Calculated properties

GGA-PBEsol predicts that Pd2Pt2CoNi (P21/m) (2 + 2 superlattice) has a magnetic moment of 0.7 μB per atom. r²SCAN+U predicts that monoclinic K₂MnV₄O₁₂ (P2₁/c, monoclinic) has a volume of 16 Å³ per atom. As measured, K2MnV4O12 (P21/c) has a volume of 16.13 Å³/atom (293 K, diffraction). r2SCAN meta-GGA gives vacancy-ordered double perovskite K₂RuBr₆ a lattice constant a of 10.32 Å, a density of 3.974 g/cm³ and a mean distance to the nearest neighbour of 2.747 Å. r²SCAN+rVV10 gives the 119Sn Mössbauer spectrum of LiTl2SnI5 (Cmc21) an isomer shift against CaSnO3 or SnO2 (Sn) of 4.03 mm/s, a quadrupole splitting (Sn) of 0.24 mm/s, a field gradient Vzz (Sn) of -2.85 ×10²¹ V/m² and a field gradient's asymmetry (Sn) of 0.45. r²SCAN+U gives SrCoO3 (Pna21) a field gradient Vzz (Sr) of 5.49 ×10²¹ V/m², a field gradient's asymmetry (Sr) of 0.42, a quadrupole coupling size (Sr) of 40.5 MHz, a highest NQR line (Sr) of 6.66 MHz, a field gradient Vzz (Co) of -14.9 ×10²¹ V/m² and a field gradient's asymmetry (Co) of 0.35. r²SCAN+rVV10 gives orthorhombic Ba₂MgPuS₅ (Cmc2₁, orthorhombic) a magnetisation of 0.20 T. r2SCAN meta-GGA predicts that ScPd2Zn10 (Fmmm) has a plasma frequency of 5.37 eV, a rms Fermi velocity of 6.49 ×10⁵ m/s, a resistivity times mean free path of 12.0 ×10⁻¹⁶ Ω m², a lowest plasma frequency of 5.26 eV, a highest plasma frequency of 5.43 eV and a resistivity times mean free path along best axis of 11.0 ×10⁻¹⁶ Ω m². HSE06 + spin-orbit coupling predicts that electrons as charge carriers in monoclinic Ba₂P₇Br (P2₁/m, monoclinic) has a highest power factor over relaxation time (with a coefficient of at least 100 microvolt per K, 300 K) of 8.2 ×10¹⁰ W/(m K² s). r²SCAN + spin-orbit coupling gives electrons as charge carriers in monoclinic La₂N₂S (C2/c, monoclinic) (remark: The undoped crystal's own electrons and holes change the coefficient by 10 μV/K or more up to 10¹⁹ per cm³ at 900 K, and the second set's often at heavier doping and lower temperature too. Those values hang on the gap, and on giving electrons and holes the same relaxation time. r2SCAN usually makes a gap too narrow. HSE06 gives these bands a gap of 1.26 eV) a highest power factor over relaxation time (300 K) of 28 ×10¹⁰ W/(m K² s), a highest power factor over relaxation time (600 K) of 57 ×10¹⁰ W/(m K² s) and a highest power factor over relaxation time (900 K) of 71 ×10¹⁰ W/(m K² s). r2SCAN meta-GGA predicts that orthorhombic Ba₃In₂Ge₂ (Immm, orthorhombic) has a shear modulus of 21.3 GPa, a Young's modulus of 53.0 GPa, a Poisson ratio of 0.24, a density of 5.39 g/cm³, a hydrostatic bulk modulus of 34.1 GPa and a universal anisotropy index of 0.39. r²SCAN+U predicts that orthorhombic CsMn₂O₄ (Pmmn, orthorhombic) has an energy above hull of 0.0 meV/atom and a density of 4.78 g/cm³. r2SCAN meta-GGA gives orthorhombic Fe₃Ni₂(011) surface (Immm, orthorhombic) (terminated by a half layer of Fe, with Fe and Ni beneath) a moment within spheres of topmost atoms (Fe) of 3.14 μB and a moment within spheres of topmost atoms (Ni) of 0.84 μB.